First-principles data

r²SCAN predicts that rhombohedral LZP has a volume of 13.8 Å³ per atom. As measured, LiZr2(PO4)3 (P21/c) has a volume of 13.55 Å³/atom (diffraction).
r2SCAN+U gives Al$_{2}$V$_{4}$O$_{9}$ (space group C2/c, no. 15) a volume of 9.6 Å³ per atom.
r²SCAN gives Mn$_{2}$Fe$_{2}$HfZrSi$_{4}$ (space group C222, no. 21) a volume of 14.3 Å³ per atom.
r²SCAN gives Sc$_{4}$Mn$_{2}$Cu$_{3}$C$_{3}$ (space group C2/c, no. 15) a volume of 14.0 Å³ per atom.
r²SCAN predicts that Rb$_{2}$Te$_{5}$ (space group C2/m, no. 12) has a volume of 40.4 Å³ per atom.
r2SCAN+rVV10 gives CsCeCoS$_{3}$ (space group Cmcm, no. 63) a volume of 27.2 Å³ per atom.
MACE-MPA-0 (machine-learned potential) gives CaCl2-type ruthenium oxide a volume of 11.0 Å³ per atom. Experiment gives RuO2 (P42/mnm) a volume of 10.46 Å³/atom (diffraction).
r²SCAN predicts that Al$_{2}$B$_{3}$N$_{4}$As (space group Imm2, no. 44) has a volume of 9.1 Å³ per atom.
GFN1-xTB (tight binding) gives hexagonal diamond elemental tin (-1% biaxial strain in the (0001) plane) a volume of 34.1 Å³ per atom. As measured, unstrained Sn (I41/amd) has a volume of 27.05 Å³/atom (diffraction).
HSE06 predicts that Si (elemental silicon) (space group C2/m, no. 12) (+2.4% biaxial strain in the (010) plane) has a volume of 21.7 Å³ per atom. In the lab, unstrained Si (Fd-3m) shows a volume of 20.02 Å³/atom (diffraction).
r²SCAN predicts that Ca2AgCd3As4 (space group Pm) has a volume of 23.7 Å³ per atom.
r²SCAN gives Na$_{2}$MoCl$_{5}$F (space group Cm, no. 8) a volume of 22.7 Å³ per atom.
r²SCAN predicts that ZrFe$_{4}$SiGe (space group Cmmm, no. 65) (remark: doubtful) has a volume of 13.8 Å³ per atom.
r2SCAN+rVV10 predicts that LiTl$_{3}$U$_{2}$Se$_{6}$ (space group C2/m, no. 12) has a volume of 28.4 Å³ per atom.
r²SCAN gives a random alloy of In$_{0.5}$Dy$_{0.5}$TaO$_{4}$ (space group P2/c, no. 13) a volume of 12.3 Å³ per atom.
r2SCAN+rVV10 predicts that Cs2NaPuCl6 (space group I4/m) has a volume of 31.3 Å³ per atom.
PBEsol predicts that HfV$_{2}$WO$_{10}$ (space group P4, no. 75) (at 10 GPa) has a volume of 11.4 Å³ per atom.
MACE-MPA-0 (machine-learned potential) predicts that MgCdZn$_{2}$O$_{4}$ (space group R3m, no. 160) (+1% uniaxial strain along [0001]) has a volume of 13.5 Å³ per atom.
CHGNet 0.3.0 (machine-learned potential) gives Rb2KAu3Bi2 (space group R-3m) (at 2 GPa) a volume of 31.3 Å³ per atom.
HSEsol gives Ti$_{3}$Sn (space group Pm$\bar{3}$m, no. 221) a volume of 17.3 Å³ per atom.
MACE-MPA-0 (machine-learned potential) gives BaGeP$_{2}$S$_{8}$ (space group C2/m, no. 12) a volume of 24.5 Å³ per atom.
r²SCAN gives CdHgSeTe (space group P3m1, no. 156) a volume of 32.3 Å³ per atom.
r²SCAN predicts that Ag6Al5 (space group P1) has a volume of 16.4 Å³ per atom.
SevenNet-l3i5 (machine-learned potential) predicts that AgBiSF$_{2}$ (space group Cmcm, no. 63) has a volume of 21.1 Å³ per atom.